Computed values

Calculations on half-Heusler AsCdLi [F-43m] with DFT-HSE06 yield a theoretical direct gap E_g^dir of 0.74 eV.
With linear response in PBEsol, we obtain for B19 CdMg an electron-phonon coupling constant λ of 0.29.
Calculations on Ru: the Ru(0001) surface with 1 C, 2 N and 2 H added, structure 4aa50f with PBEsol yield a net change in energy since the start of -0.20 eV.
Calculations on AlInP2 [P-4m2] (under uniaxial strain of +1.6% in the [110] direction) with GLLB-SC yield a theoretical E_g (direct) of 2.856 eV. Measurements on Al0.5In0.5P (alloy, F-43m) find a smallest direct gap of 2.69 eV (film, 5 K).
Calculations on Na3Te4V [I-43m] with r2SCAN+rVV10 yield a crystal density of 4.35 g/cm3, a decomposition energy (negative if stable) of 123 meV atom⁻¹ and an atomization energy per atom of 3.00 eV per atom.
Calculations on B2Hf [P6/mmm] (at the lattice parameters of AlB2) with DFT-PBEsol yield a phonon contribution to the basal-plane electrical resistivity at 300 K of 2.671 uOhm cm, a ρ_ph(300 K) along c of 3.369 uOhm cm, a λ of 0.098 and an electronic mean free path at T = 300 K of 76.04 nm. In the lab, unstrained B2Hf (P6/mmm) shows a resistivity of 8.8 μΩ cm (293 K) and a resistivity of 10 μΩ cm.
With DFT-r2SCAN, we obtain for AlB2-type B2Sc an electronic DOS in a window of about ±0.2 eV centered on the Fermi energy of 0.281 states/eV per atom, a Fermi-surface average of v_F of 6.309 10⁵ m/s, a direction-averaged Drude plasma frequency of 5.569 eV, a free-carrier plasma energy in the ab plane of 5.698 eV, a Drude plasma frequency for light polarized along c of 5.303 eV and a direction-averaged ρλ of 10.62 10⁻¹⁶ Ω m².
Calculations on Cu2O [Pn-3m] (+1% biaxial strain in the (001) plane, other dimensions held) with RPBE yield a m_h* (harmonic average over directions) of 0.393 mₑ. Measurements on unstrained Cu2O (cuprite, Pn-3m) find a hole mass of 0.58 m_e.
With rVV10, we obtain for MoTaTe4 [P-6m2] a lowest optical phonon frequency at Γ (imaginary shown as negative) of 20.64 1/cm.
Calculations on Li2O [Fm-3m] (-1% biaxial strain in the (001) plane) with DFT-PBEsol yield a cell volume per atom of 7.8 Å^3/atom. Experimentally, unstrained Li2O (Fm-3m) has a volume of 8.23 Å³/atom (diffraction).
With r2SCAN+rVV10, we obtain for CsFI2 [P4/mmm] a cell volume per atom of 37.1 Å^3/atom.
Calculations on FeNb2O6 [P42/mnm] with DFT-r2SCAN yield a theoretical direct gap E_g^dir of 0.45 eV. Measurements on FeNb2O6 (columbite, Pbcn) find an optical gap of 2.08 eV (Fe2+ to Nb5+ charge-transfer transition).
Calculations on Mn_Si (site 4 of 6) in Ge5Si6Sn [P3m1] (1 in every 18 substituted) with DFT-PBE yield a total spin moment per cell of 3 Bohr magnetons and a maximum site-projected spin moment of 3.599 Bohr magnetons.
With r2SCAN+rVV10, we obtain for Br16Cd3HgNa8 [Pm] a net spin moment of 0.00 μ_B/atom.
With DFT-HSE06, we obtain for Ba2LaNbO6 [C2/m] a theoretical band gap of 4.62 eV.
Calculations on CaGeN2 [P212121] with DFT (LDA) yield a crystal density of 4.69 g/cm3.